Calculated properties

r²SCAN+rVV10 gives LaIn3Bi2 intermetallic in C2/c a quadrupole coupling size (Bi) of 238 MHz and a highest NQR line (Bi) of 39.3 MHz. LDA predicts that CoNiAgIr intermetallic in Pmm2 (uniaxial strain ∥ [010]: +0.5%) has a calculated band gap of 0.00 eV. r2SCAN gives Y8IrPd2 intermetallic in C2/m a Curie Weiss temperature of 38 K. r2SCAN gives Mg4Ir2In5 intermetallic in P2/m a shear modulus of 24.5 GPa, a Young's modulus of 64.6 GPa, a Poisson ratio of 0.32, a density of 7.67 g/cm³, a hydrostatic bulk modulus of 58.4 GPa and a universal anisotropy index of 0.74. r2SCAN predicts that Y4Ni2Pd intermetallic in I-42d has a mean Bader basin volume (Y) of 17.3 Å³, a mean Bader basin volume (Ni) of 28.7 Å³ and a mean Bader basin volume (Pd) of 31.9 Å³. r2SCAN predicts that Eu2CoRu3Ge4 (europium cobalt ruthenium germanide) in P-4m2 has a largest atomic moment of 6.73 μB, a magnetisation of 0.88 T, a size of the spin polarisation at Fermi level of 31 % and a lead of parallel spins over the best other order of 11 meV per magnetic atom. r2SCAN gives ScGa2 on ZnO(0001) an interface energy of -2.24 J/m². r²SCAN+U predicts that Mn6Ti5Ge7O30 in P-1 has a volume of 11.2 Å³/atom. r2SCAN gives a randomly substituted solid solution of (Ba0.75Sr0.25)2CuO3 in Immm a mixing energy of 12.3 meV/atom, an interaction parameter of 0.196 eV per shared site, a net spin moment of 0.00 μB/atom, a density of 6.10 g/cm³ and a volume above Vegard's law of 0.2 %. r2SCAN predicts that Sr2(PO4)Cl in Pbcm has an electron density of states mass of 0.50 m_e, an effective density of conduction states at 300 K of 8.9e+18 per cm³, a distance to the next conduction band of 0.70 eV, a hole mass of 4.3 m_e, a hole density of states mass of 5.1 m_e and an effective density of valence states at 300 K of 2.9e+20 per cm³. r2SCAN predicts that Ta5W4Mn in P4/mmm has a shear modulus of 89.5 GPa, a Young's modulus of 241 GPa, a Poisson ratio of 0.34, a density of 17.3 g/cm³, a hydrostatic bulk modulus of 256 GPa and a universal anisotropy index of 0.18. HSE06 gives Sr3La3YTe8 (strontium lanthanum yttrium telluride) in R-3m a calculated band gap of 0.00 eV. SG4 predicts that the point defect Al_Sn (next to 3 Ge and 1 Sn) in ordered Sn0.375Ge0.375Si0.25 in Pm (1-in-12 replacement) has a density of states within about 0.4 eV of the Fermi level of 0.145 states/eV per atom. r²SCAN with HSE06 band edges predicts that the point defect H_i in ZnBe2S3 (zinc beryllium sulfide) in Fdd2 has a zero phonon line (electron capture at charge 0) of 2.29 eV, a relaxation energy (electron capture at charge 0) of 1.12 eV, a mean phonon energy (electron capture at charge 0) of 41 meV, a lower bound on the Huang Rhys factor (electron capture at charge 0) of 27.4, a classical barrier to nonradiative capture (electron capture at charge 0) of 0.30 eV and an emission peak if radiative (electron capture at charge 0) of 1.17 eV. PBEsol gives the point defect Ge_Al in MgV4AlC2 (magnesium vanadium aluminum carbide) in P-6m2 (1-in-4 replacement) a density of states within about 0.4 eV of the Fermi level of 0.636 states/eV per atom. r2SCAN gives Cu5Si in Cm a states at the Fermi level per eV per atom of its element (Cu 3d) of 0.10 and a states at the Fermi level per eV per atom of its element (Si 3p) of 0.37. r2SCAN predicts that Mo2Cr21C6 (molybdenum chromium carbide) in Fm-3m has a bulk modulus of 87 GPa. a hybrid's calculation of manganese's light (HSE06 ΔSCF on r²SCAN+U's structure, scaled to measurement) gives Ca3Sn2O7 (calcium tin oxide) in Cmc2_1 an energy of Mn²⁺'s emission of 2.113 eV. LDA predicts that a (100) slab of BaAuNiSn2 intermetallic in P4/nmm (film 9.4 angstroms in thickness) (remark: doubtful) has a density of states within about 0.2 eV of the Fermi level of 0.733 states/eV per atom. r²SCAN+rVV10 predicts that HoCrO4 in I41/amd has a density of 6.04 g/cm³ and an energy above competing phases of 7 meV/atom. r²SCAN+U predicts that Cs2Ni3F8 in C2/m has a hole mass (at 18° from [10−1]) of 23 m_e and a hole mass (at 31° from [101]) of 44 m_e. r2SCAN predicts that MgCd3O4 in P-43m (remark: signs depend on the cell's orientation) has a piezoelectric stress coefficient (e14) of 0.86 C/m². r²SCAN+rVV10 gives Cu3Se4 (copper selenide) in Amm2 a volume of 20.2 Å³/atom. r2SCAN gives Cu2ZnAsS4 in I-42m a quadrupole coupling size (Zn) of 0.871 MHz, a highest NQR line (Zn) of 0.261 MHz, a field gradient Vzz (As) of 1.89 ×10²¹ V/m², a field gradient's asymmetry (As) of 0.00, a quadrupole coupling size (As) of 14.2 MHz and a highest NQR line (As) of 7.10 MHz.